First-principles data

| compound | symmetry | system | functional | remark | computed optical gap [eV] | expt. |
|---|---|---|---|---|---|---|
| Zn2P2S6 | C2/m | on the r2SCAN+rVV10 structure | r2SCAN+rVV10 with independent particles and HSE06's gap, where absorption reaches 1 per μm | by direct transitions alone, 0.46 eV above the indirect gap | 3.64 | band gap = 3.3 eV (optical absorption) |